When FeTa2Si2 [Immm] (double counting: fixed, kelvin: 600) is calculated with PBEsol+DMFT at 600 K with a fixed double counting, paramagnetic, the charge gap of the paramagnetic DMFT solution is 0.0 eV, the effective mass enhancement from dynamical mean-field theory is 1.4, the DMFT-calculated electronic heat capacity coefficient per f.u. is 12.7 mJ/(mol K²), the largest PM-state long-lived site magnetic moment along one axis calculated with DMFT is 0.5 μB and the max. local √⟨m_z²⟩ (DMFT) is 1.75 μB.

We ran PBEsol+DMFT at 600 K with U = 7.5 eV, paramagnetic on RaVHO2 [P4/mmm] (u: 7.5, double counting: following, kelvin: 600) and found that its charge gap of the paramagnetic DMFT solution is 0.3 eV, its largest PM-state long-lived site magnetic moment along one axis calculated with DMFT is 2.0 μB and its max. local √⟨m_z²⟩ (DMFT) is 2.19 μB.

We ran PBEsol+DMFT at 600 K, paramagnetic on Sr7V2H2O9 [Immm] (double counting: following, kelvin: 600) and found that its charge gap of the paramagnetic DMFT solution is 0.0 eV, its largest PM-state long-lived site magnetic moment along one axis calculated with DMFT is 1.9 μB and its max. local √⟨m_z²⟩ (DMFT) is 2.20 μB.

We ran PBEsol+DMFT at 600 K with U = 5.8 eV, paramagnetic on MoMnCl6 [R-3] (u: 5.8, double counting: following, kelvin: 600) and found that its charge gap of the paramagnetic DMFT solution is 0.0 eV, its largest PM-state long-lived site magnetic moment along one axis calculated with DMFT is 4.8 μB and its max. local √⟨m_z²⟩ (DMFT) is 4.84 μB.

When FeAl [P4/mmm] (double counting: fixed, kelvin: 600) is calculated with PBEsol+DMFT at 600 K with a fixed double counting, paramagnetic, the charge gap of the paramagnetic DMFT solution is 0.0 eV, the effective mass enhancement from dynamical mean-field theory is 2.2, the DMFT-calculated electronic heat capacity coefficient per f.u. is 15.8 mJ/(mol K²), the largest PM-state long-lived site magnetic moment along one axis calculated with DMFT is 0.9 μB and the max. local √⟨m_z²⟩ (DMFT) is 1.88 μB. Experiment gives FeAl (Pm-3m) a band gap of 0 eV (metallic, no gap).

We ran PBEsol+DMFT at 600 K with a fixed double counting, paramagnetic on Cr5GaSi2 [I4/mcm] (double counting: fixed, kelvin: 600) and found that its charge gap of the paramagnetic DMFT solution is 0.0 eV, its effective mass enhancement from dynamical mean-field theory is 1.6, its DMFT-calculated electronic heat capacity coefficient per f.u. is 35.6 mJ/(mol K²), its largest PM-state long-lived site magnetic moment along one axis calculated with DMFT is 0.7 μB and its max. local √⟨m_z²⟩ (DMFT) is 2.21 μB.

We ran PBEsol+DMFT at 600 K, paramagnetic on TcNa2O4 [Fd-3m] (double counting: following, kelvin: 600) and found that its charge gap of the paramagnetic DMFT solution is 0.0 eV, its effective mass enhancement from dynamical mean-field theory is 1.7, its DMFT-calculated electronic heat capacity coefficient per f.u. is 36.1 mJ/(mol K²), its largest PM-state long-lived site magnetic moment along one axis calculated with DMFT is 0.7 μB and its max. local √⟨m_z²⟩ (DMFT) is 1.74 μB.

We ran PBEsol+DMFT at 600 K, paramagnetic on ScCu3K2O6 [R-3m] (double counting: following, kelvin: 600) and found that its charge gap of the paramagnetic DMFT solution is 0.0 eV, its effective mass enhancement from dynamical mean-field theory is 2.5, its DMFT-calculated electronic heat capacity coefficient per f.u. is 50.8 mJ/(mol K²), its largest PM-state long-lived site magnetic moment along one axis calculated with DMFT is 0.5 μB and its max. local √⟨m_z²⟩ (DMFT) is 0.89 μB.

We ran PBEsol+DMFT at 600 K with a fixed double counting, paramagnetic on Mn7Ti6H2 [C2/m] (double counting: fixed, kelvin: 600) and found that its charge gap of the paramagnetic DMFT solution is 0.0 eV, its effective mass enhancement from dynamical mean-field theory is 1.4, its DMFT-calculated electronic heat capacity coefficient per f.u. is 49.6 mJ/(mol K²), its largest PM-state long-lived site magnetic moment along one axis calculated with DMFT is 0.4 μB and its max. local √⟨m_z²⟩ (DMFT) is 2.04 μB.

When FeIr [Pm-3m] (double counting: fixed, kelvin: 600) is calculated with PBEsol+DMFT at 600 K with a fixed double counting, paramagnetic, the charge gap of the paramagnetic DMFT solution is 0.0 eV, the largest PM-state long-lived site magnetic moment along one axis calculated with DMFT is 2.5 μB and the max. local √⟨m_z²⟩ (DMFT) is 2.79 μB.

When Mn3Bi2O8F2 [C2/m] (double counting: following, kelvin: 600) is calculated with PBEsol+DMFT at 600 K, paramagnetic, the charge gap of the paramagnetic DMFT solution is 2.1 eV, the largest PM-state long-lived site magnetic moment along one axis calculated with DMFT is 3.0 μB and the max. local √⟨m_z²⟩ (DMFT) is 3.15 μB.

When Co4ZrGe2 [P42/mnm] (double counting: fixed, kelvin: 600) is calculated with PBEsol+DMFT at 600 K with a fixed double counting, paramagnetic, the charge gap of the paramagnetic DMFT solution is 0.0 eV, the effective mass enhancement from dynamical mean-field theory is 1.6, the DMFT-calculated electronic heat capacity coefficient per f.u. is 41.7 mJ/(mol K²), the largest PM-state long-lived site magnetic moment along one axis calculated with DMFT is 0.4 μB and the max. local √⟨m_z²⟩ (DMFT) is 1.49 μB.

When V2FeS4 [C2/m] (double counting: fixed, kelvin: 600) is calculated with PBEsol+DMFT at 600 K with a fixed double counting, paramagnetic, the charge gap of the paramagnetic DMFT solution is 0.0 eV, the largest PM-state long-lived site magnetic moment along one axis calculated with DMFT is 2.8 μB and the max. local √⟨m_z²⟩ (DMFT) is 2.97 μB.

When LiNi2SbO6 [R3] (double counting: following, kelvin: 600) is calculated with PBEsol+DMFT at 600 K, paramagnetic, the charge gap of the paramagnetic DMFT solution is 1.5 eV, the largest PM-state long-lived site magnetic moment along one axis calculated with DMFT is 1.8 μB and the max. local √⟨m_z²⟩ (DMFT) is 1.88 μB.

We ran PBEsol+DMFT at 600 K, paramagnetic on FeO [I4/mmm] (double counting: following, kelvin: 600) and found that its charge gap of the paramagnetic DMFT solution is 2.1 eV, its largest PM-state long-lived site magnetic moment along one axis calculated with DMFT is 3.8 μB and its max. local √⟨m_z²⟩ (DMFT) is 3.87 μB.

We ran PBEsol+DMFT at 600 K with a fixed double counting, paramagnetic on Co4YGe2 [P42/mnm] (double counting: fixed, kelvin: 600) and found that its charge gap of the paramagnetic DMFT solution is 0.0 eV, its effective mass enhancement from dynamical mean-field theory is 1.5, its DMFT-calculated electronic heat capacity coefficient per f.u. is 19.5 mJ/(mol K²), its largest PM-state long-lived site magnetic moment along one axis calculated with DMFT is 0.2 μB and its max. local √⟨m_z²⟩ (DMFT) is 1.46 μB.